Computed values

When a-GeTe (atomic ratio Ge:Te = 13:87) is calculated with r²SCAN+rVV10 (remark: a learned potential made the glass; its conductivities tend to be high), the amorphous limit of thermal conductivity (Cahill–Pohl) at 300 K is 0.23 W/m·K, the κ_min (Cahill-Pohl, high-T limit) is 0.23 W/m·K, the longitudinal sound velocity is 2.16 km s⁻¹ and the transverse sound velocity is 1.17 km s⁻¹.

We ran GGA-PBEsol on sodium rhodium selenide (NaRhSe2) (space group R3m) and found that its formation energy from the elements is -0.68 eV/atom.

When Ga3AlN4 (space group Cm) is calculated with GW (G₀W₀@r²SCAN), the theoretical lowest direct bandgap is 4.09 eV, the quasi-particle pole strength at the valence band top is 0.79, the quasiparticle residue at the bottom of the conduction band is 0.82, the theoretical SOC-corrected band gap is 4.09 eV and the theoretical minimum vertical band gap in the presence of SOC is 4.09 eV. As measured, Al0.25Ga0.75N (alloy, amorphous) has an optical gap of 4.1 eV (film, from transmission cutoff near 300 nm, UV-visible transmission). As measured, Ga3AlN4 (alloy, P63mc) has a band gap of 3.95 eV (film, 106 nm, 300 K, spectroscopic ellipsometry).

When rubidium scandium telluride (RbScTe2) (space group P63/mmc) (ε_biax = -0.8% in the (0001) plane) is calculated with r²SCAN, the lowest zone-center optical phonon frequency (negative if imaginary) is 32.04 cm^-1, the ⟨ε∞⟩ is 6.959 and the direction-averaged n(0) is 2.638.

When Bi1 I1 Se1 (space group Pnma) is calculated with r²SCAN shifted to the HSE06 gap + spin-orbit coupling, the theoretical absorption onset energy minus bandgap is 0.04 eV, the threshold energy for direct absorption of 10 per micrometer is 1.75 eV, the α_dir(589 nm) is 20 per μm and the photovoltaic efficiency limit of a 0.5 μm film from direct optical transitions is 31.0 %.

We ran r²SCAN on magnesium cadmium zinc sulfide (Mg2CdZn2S5) (space group I-4m2) and found that its elastic stiffness C11 is 108 GPa, its elastic stiffness C12 is 33.8 GPa, its elastic stiffness C13 is 57.0 GPa, its elastic stiffness C33 is 88.3 GPa, its elastic stiffness C44 is 32.9 GPa and its elastic stiffness C66 is 13.9 GPa.

When ScZrFeCo intermetallic (space group P4mm) is calculated with r²SCAN, the plasma frequency is 3.75 eV, the Fermi-surface rms average of vF is 4.73 ×10⁵ m/s, the interconnect figure of merit ρλ is 18.0 ×10⁻¹⁶ Ω m², the min. plasma freq. is 3.07 eV, the largest intraband plasma frequency is 4.04 eV and the resistivity–mean free path product along the best axis is 15.4 ×10⁻¹⁶ Ω m².

We ran r²SCAN on silver zinc fluoride (Ag5Zn2F12) (space group C2/m) and found that its elastic stiffness C11 is 88.8 GPa, its elastic stiffness C12 is 54.7 GPa, its elastic stiffness C13 is 29.3 GPa, its elastic stiffness C22 is 108 GPa, its elastic stiffness C23 is 33.5 GPa and its elastic stiffness C33 is 55.7 GPa.

When a self-trapped electron in BiSnSbO6 (space group P312) is calculated with r²SCAN, the polaron self-trapping energy is 0.05 eV, the energy level below the conduction band minimum is 1.27 eV, the energy cost of the lattice distortion is 1.22 eV and the hopping energy barrier E_hop is 0.05 eV.

We ran r²SCAN on yttrium nickel gold silicide (YNiAuSi2) (space group I-4m2) and found that its wavelength at the reflectance minimum is 510 nm and its R at the reflectance dip is 40 %.

When the (100) surface of ScO (space group Fm-3m) is calculated with r²SCAN, the electron work function is 2.15 eV.

When Mg4Pd5Cu intermetallic (space group P4/mmm) is calculated with r²SCAN, the bare Drude plasma energy is 5.68 eV, the lowest principal unscreened plasma frequency is 4.43 eV, the lowest plasmon frequency is 12.88 eV, the negative of the ratio of the real to the imaginary part of the permittivity at 633 nm is 0.99, the αs (opaque sample) is 29 % and the daylight transmission at 10 nm thickness is 37 %.

When a nitrogen-on-oxygen substitution in hexagonal Li2O2 (space group P63/mmc) (at the chemical potentials of the host's decomposition phases) is calculated with r²SCAN with HSE06 band edges, the formation energy at the VBM for charge state +1 is 2.58 eV, the formation energy at the VBM for charge state 0 is 3.67 eV and the formation energy at the VBM for charge state -1 is 6.80 eV.

We ran r²SCAN and r²SCAN+rVV10 on As1 Ba1 Se2 (space group C2) (remark: signs depend on the cell's orientation) and found that its electro-optical coefficient r12 is 0.63 pm/V and its electro-optical coefficient r63 is 0.36 pm/V.

We ran r²SCAN on CrMn3Rh12 (space group P4/mmm) and found that its Cr 3d PDOS at EF (states/eV/Cr atom) is 0.91, its Mn 3d PDOS at EF (states/eV/Mn atom) is 0.48 and its Rh 4d PDOS at EF (states/eV/Rh atom) is 0.99.

We ran r²SCAN+U+rVV10 on cesium lead vanadium iodide (CsPb2VI8) (space group P-1) and found that its total magnetic moment per atom is 0.00 μB per atom.